First-principles data

Calculations on KEr2Cu3Se5 (Cmcm, orthorhombic) with r²SCAN yield an E_f of -1.31 eV atom⁻¹.
With r²SCAN, we obtain for LaPt4In6 (I-42m, tetragonal) (remark: metallic, and in good metals electrons carry most of the heat) a B/G of 1.98, a longitudinal elastic wave velocity (vl) of 4.07 km/s, a shear sound velocity of 2.23 km/s, a vm of 2.49 km/s, a Debye temperature TD of 262 K and a κL,min of 0.60 W m-1 K-1.
When Ca3PI3 (I4132) is measured, the volume is 33.35 Å³/atom (diffraction). With r2SCAN+rVV10, we obtain for Ca3PI3 (I4132, cubic) a volume of 32.9 Å^3/atom.
Calculations on Zr-umbite (K2ZrSi3O9·H2O) with r²SCAN yield a C44 of 27.8 GPa, a C55 of 27.1 GPa and a C66 of 39.3 GPa.
Calculations on SrSbAsO6 (P312, trigonal) with optPBE-vdW yield a K0 of 102 GPa.
Calculations on CH7P7O4 (Pc, monoclinic) with HSEsol (remark: doubtful) yield a direction-averaged hole mass mh (harmonic mean) of 1.352 m0.
With r²SCAN, we obtain for Ag2SnAsSe4 (P1, triclinic) an E_f of -0.20 eV atom⁻¹.
With r2SCAN+rVV10, we obtain for CdIn2SiAs4 (I-42m) a mean force-constant self-term for Cd of 88 N/m, a mean force-constant self-term for In of 134 N/m, a mean force-constant self-term for Si of 201 N/m and a mean force-constant self-term for As of 162 N/m.
Calculations on Al2GeS (I-42d) (at 2 GPa) with HSE06 yield a calculated minimum vertical band gap of 2.129 eV, a direction-averaged hole mass mh (harmonic mean) of 0.527 m0 and a median of the optical transition energies of 4.823 eV.
Calculations on the Mg_Zn–Al_Ga pair in InGaZnO4 (P2/m, monoclinic) (ordered alloy phase) with HSE06 yield a μ_spin(q = 0) of 0 μB.
With r²SCAN, we obtain for TiCoIrGa (F-43m, cubic) a volume of 13.5 Å^3/atom.
With r²SCAN, we obtain for HfPd5Cu2 (I4/mmm) a reflectance dip wavelength of 610 nm and a reflectance at the dip of 58 %.
Calculations on a neutral La vacancy in La(HCO2)3 (R3m) (La-rich) with r²SCAN yield a formation energy E_f of 12.29 eV.
Calculations on v_Si in LaSiP3 (P21/c, monoclinic) (defect formation energy minimized over growth conditions) with r2SCAN with HSE06 band edges (remark: further charges may be stable) yield a formation energy with the Fermi level at midgap of 1.14 eV.
Calculations on UIBrF (R3m) with r2SCAN+rVV10 yield a me* in the ab plane of 0.85 m0 and an electron effective mass along the c axis of 33 m0.
Calculations on ordered PdGe0.5Si0.5 (P21/m, monoclinic) with HSE06 yield a calculated Eg of 0.00 eV.
Calculations on TlNdS2 (R-3m, rhombohedral) with r2SCAN+rVV10 and r2SCAN yield an electron–LO-phonon coupling constant αe of 2.42, a polaron binding energy E_pol (electron) of 71 meV, a conduction-band polaron mass of 1.6 m0, a hole Fröhlich coupling constant of 1.37, a polaron binding energy for holes of 40 meV and a polaronic hole mass of 0.44 m0.
Calculations on H_i in La4N2Se3 (C2/c, monoclinic) with r2SCAN+rVV10 with HSE06 band edges yield a (+1/-1) thermodynamic transition level above the valence band edge of 1.76 eV and a (+1/-1) thermodynamic transition level below the conduction band edge of 0.63 eV.
With r²SCAN, we obtain for Sr2AgAu3As4 (P-4m2, tetragonal) a Sr 4d partial density of states at the Fermi level per eV per Sr atom of 0.17, an Ag 4d partial density of states at the Fermi level per eV per Ag atom of 0.11, an Au 5d partial density of states at the Fermi level per eV per Au atom of 0.18, an As 4s partial density of states at the Fermi level per eV per As atom of 0.026 and an As 4p partial density of states at the Fermi level per eV per As atom of 0.57.
With r²SCAN, we obtain for MgRu2O5 (C2/c) a maximum atomic magnetic moment μ_max of 0.76 μB, a net magnetization of 0.00 T, a Fermi-level spin polarization magnitude of 0.00 % and an energy advantage of parallel spin alignment over the best alternative arrangement of -8 meV per magnetic atom.
With r2SCAN+U, we obtain for Eu2Mn(BO3)2 (C2/m, monoclinic) an average Bader charge of Eu of 1.62 e, an average Bader charge of Mn of 1.55 e, an average Bader charge of B of 2.39 e and an average Bader charge of O of -1.59 e.
Calculations on SrNd2Al2O7 (I4/mmm, tetragonal) with r²SCAN (remark: 4f levels left out) yield a calculated direct band gap of 4.15 eV.
With r2SCAN+U, we obtain for the (100) surface of Sr2FeO3F (P4/nmm) (ending in Sr2FeO3F over Sr2FeO3F) a local magnetic moment of the topmost Fe atoms of 3.69 μB.
Calculations on Ba2CuTeO6 (C2/m, monoclinic) (at the r²SCAN equilibrium geometry) with PBEsol-1/2 yield a calculated Eg of 0.64 eV.
Calculations on Ti2Co (I4/mmm, tetragonal) (4 GPa) with HISS yield a DOS near EF (about ±0.2 eV) of 0.474 states/eV per atom, a spin polarization near the Fermi level of 22.95 % and a maximum spin magnetic moment on a single atom of 1.670 μB.
With r²SCAN, we obtain for Ca2PtAlO6 (P21/c) a C46 of -7.5 GPa.
With r²SCAN, we obtain for BaGeO3 (P-1) a C11 of 104 GPa, a C12 of 29.8 GPa, a C13 of 38.4 GPa, a C22 of 85.6 GPa, a C23 of 37.4 GPa and a C33 of 79.8 GPa.
Calculations on LiMoFeAl (F-43m, cubic) with r²SCAN yield an optical reflectivity R at 450 nm of 59 %, an optical reflectivity R at 550 nm of 63 %, an optical reflectivity R at 633 nm of 66 % and an optical reflectivity R at 650 nm of 66 %.
With LDA, we obtain for Cs4TlI3Cl2 (P1, triclinic) a calculated Eg of 3.66 eV.
With HSE06, we obtain for the (101) face of chalcopyrite AgAlSe2 (top layer Ag, then Se, from the bulk band edges) a CBM depth below vacuum of 3.85 eV.
With HSE06, we obtain for Sr3OSe2 (P-3m1, trigonal) a volume of 25.7 Å^3/atom.
Calculations on the (101) face of LaY(AsO4)2 (I-4, tetragonal) (top layer Y, then O, from the bulk band edges) with r²SCAN yield a CBM depth below vacuum of 1.75 eV.